For niobium, the electron affinity is 89 kJ/mol.

Cadmium has no positive electron affinity: its atomic anion is unbound.